Q: What does PBEsol, harmonic give for CoAl3O6 (space group R3)?
A: The ratio of the lowest phonon gap's upper edge to its lower (1 if there is no gap) by PBEsol is 1, the zero-point energy by PBEsol is 89.0 meV per atom, the vibrational entropy at 298 K by PBEsol is 110 J/(mol K) and the harmonic heat capacity at 298 K by PBEsol is 162 J/(mol K).

When ZrSiO4 (I41/amd) is measured, the linear thermal expansion coefficient is 4.2 10⁻⁶/K (zircon, 293 to 1273 K), the Grüneisen parameter is 1.071 (zircon, 298 K), the heat capacity is 98.7 J/(mol K) (298.15 K, evaluated compilation) and the standard entropy is 84 J/(mol K) (zircon, 298 K).
Q: What does GGA-PBEsol give for ZrSiO4 (space group I41/amd)?
A: The lowest optical phonon at the zone centre (negative if imaginary) is 127.4 cm⁻¹, the mean linear thermal expansion coefficient at 300 K is 2.753 10⁻⁶/K, the mean Grüneisen parameter at 300 K is 0.706, the heat capacity at constant pressure at 300 K is 100.98 J/(mol K) and the entropy at 298.15 K is 86.34 J/(mol K).

Q: What does a learned potential, harmonic, on a structure that the potential relaxed and DFT didn't give for AsKSr (space group P63/mmc, No. 194) (element: Sr)?
A: The ratio of the lowest phonon gap's upper edge to its lower (1 if there is no gap) by a learned potential is 1, the zero-point energy by a learned potential is 21.1 meV per atom, the vibrational entropy at 298 K by a learned potential is 126.0 J/(mol K), the mean frequency of Sr's vibrations by a learned potential is 105 cm⁻¹ and the root-mean-square displacement of Sr along one axis at 298 K by a learned potential is 0.118 Å.

Q: What does a learned potential, quasi-harmonic to first order, at constant pressure, on a structure that the potential relaxed and DFT didn't give for KLaS2 (space group Fd-3m, No. 227)?
A: The heat capacity at constant pressure at 300 K by a learned potential is 95.6 J/(mol K).